The measured electron affinity of Na is 53 kJ/mol.

The electron affinity of Mg is not positive, as its atom forms no stable anion.